BeZn2S2Se (P3m1), ε_biax = +1.5% in the (0001) plane; PBEsol; strain energy E_s: 3.649 meV/atom; mean in-plane stress (negative in compression): 2.197 GPa
TiC (Fm-3m), fixed ZrC cell; PET-MAD-S 1.6 (machine-learned potential); K_0: 107 GPa [observed: unstrained TiC (cubic, Fm-3m): bulk modulus 242 GPa (polycrystal, 293 K)]
D022 TiAl3 (I4/mmm); PET-OMat-S (machine-learned potential); elastic stiffness coefficient c44: 86.16 GPa; Hill-averaged Poisson ratio: 0.181; longitudinal sound velocity v_l (polycrystalline): 7.857 km/s; transverse elastic wave velocity in the polycrystal: 4.901 km/s; θ_D^el: 640.2 K [observed: C44 92 GPa (tetragonal, single crystal), Poisson's ratio 0.196 (ultrasonic pulse echo), Debye temperature 681 K (single crystal, 295 K, from elastic constants, ultrasonic velocities)]
SnSiGe2 (R3m); MS2 (remark: doubtful: the gap is so narrow that the bands may be crossed or inverted); calculated direct gap E_g,dir: 0.035 eV
RbY(SeO3)Cl2 (P-1); r2SCAN; calculated band gap E_g: 4.93 eV
LuHfSbO6 (P2); r²SCANh; calculated band gap E_g: 4.64 eV
Li3TlI4 (I-42m); HSEsol; total magnetic moment per atom: 0.00 μB/atom
KMnFeAs2 (Cccm); r2SCAN; formation energy from the elements: -0.53 eV/atom